{"formula": "tetragonal Sc₃RhPd₂", "sg": "P4/mmm", "xc": "r2SCAN meta-GGA", "absorptive part of the interband relative permittivity at 0.5 eV": 46, "absorptive part of the interband relative permittivity at 0.75 eV": 30, "absorptive part of the interband relative permittivity at 1 eV": 18, "absorptive part of the interband relative permittivity at 1.25 eV": 10, "absorptive part of the interband relative permittivity at 1.5 eV": 7.7, "absorptive part of the interband relative permittivity at 2 eV": 7.4}
{"formula": "CdGa4As4S", "sg": "R3m", "xc": "r2SCAN meta-GGA", "E_form [eV atom⁻¹]": -0.52}
{"formula": "tetragonal MgFeRhO₄", "sg": "P4₁22", "case": "at T = 600 K", "xc": "r2SCAN+U", "phonon thermal conductivity [W/mK]": 11, "lattice thermal conductivity κl in the absence of isotopic disorder [W/mK]": 11, "lattice thermal conductivity at a grain size of 100 nm [W/mK]": 6.2, "phonon thermal diffusivity [mm²/s]": 3.1, "ρc_v [MJ/(m³ K)]": 3.49, "anharmonic phonon line width in % of frequency (heat-capacity-weighted average)": 2.3}
{"formula": "cubic CdLaYAl", "sg": "F-43m", "xc": "LAK", "mean atomic volume [Å³ per atom]": 28.2}
{"formula": "cubic GeSi₆₄", "sg": "P-43m", "xc": "r2SCAN meta-GGA", "density [g cm⁻³]": 2.38}
{"formula": "triclinic Tl₂HgUI₆", "sg": "P1", "xc": "r2SCAN+U shifted to the HSE06 gap", "zero-frequency electronic refractive index": 2.05, "optical dielectric constant": 4.20, "RI at 589 nm": 2.17, "optical anisotropy Δn in the long-wavelength limit": 0.081, "optical birefringence at 589 nm": 0.109, "direct absorption onset at α = 1 μm⁻¹ [eV]": 2.41}
{"formula": "rhombohedral Mg₃Al₂O₆", "sg": "R3m", "case": "in the Mg₃Ga₂O₆ lattice", "xc": "DFT (PBEsol)", "remark": "without LO-TO splitting", "top zone-centre optical mode [cm⁻¹]": 708}
{"formula": "hexagonal YRhSn", "sg": "P-62m", "xc": "r2SCAN meta-GGA", "shear elastic modulus [GPa]": 45, "elastic modulus (E) [GPa]": 119}
{"formula": "hexagonal Y₅Ge₃", "sg": "P6₃/mcm", "xc": "r2SCAN meta-GGA", "rms atomic displacement of yttrium per Cartesian direction at 298 K [Å]": 0.087, "rms atomic displacement of germanium per Cartesian direction at 298 K [Å]": 0.086}
{"formula": "Si3O3N2", "sg": "Ima2", "xc": "HSE06 hybrid DFT", "calculated Eg (direct) [eV]": 6.55}
{"formula": "monoclinic Rb₂NpSe₃", "sg": "C2/m", "xc": "r2SCAN+rVV10", "shear elastic modulus [GPa]": 17.2, "elastic modulus (E) [GPa]": 43.8, "Poisson's ratio σ": 0.27, "density [g cm⁻³]": 5.41, "bulk modulus −V(∂P/∂V) [GPa]": 31.7, "elastic anisotropy index Aᵁ": 0.91}
{"formula": "zincblende beryllium oxide", "expt.": "BeO (wurtzite, P63mc): band gap 10.6 eV", "xc": "HISS", "calculated smallest valence-to-conduction band gap at the same k-point [eV]": 10.97}
{"formula": "triclinic La₆CrGe₂Se₁₄", "sg": "P1", "xc": "r2SCAN+rVV10", "elastic constant C24 [GPa]": 0.5, "elastic constant C25 [GPa]": -1.7, "elastic constant C26 [GPa]": -1.1, "elastic constant C34 [GPa]": -0.8, "elastic constant C35 [GPa]": 1.0, "elastic constant C36 [GPa]": 1.0}
{"formula": "monoclinic Ba₄Sn₂Bi₅", "sg": "P2/m", "xc": "PET-OMat-S (machine-learned potential)", "bulk modulus B [GPa]": 29}
{"formula": "Sc2PSb", "sg": "P63/mmc", "xc": "HSE06 hybrid DFT", "bulk modulus B [GPa]": 86}
{"formula": "tetragonal CsSn₂Br₅", "sg": "I4/mcm", "xc": "r2SCAN+rVV10", "elastic constant C11 [GPa]": 26.5, "elastic constant C12 [GPa]": 13.7, "elastic constant C13 [GPa]": 8.8, "elastic constant C33 [GPa]": 19.0, "elastic constant C44 [GPa]": 10.6, "elastic constant C66 [GPa]": 14.0}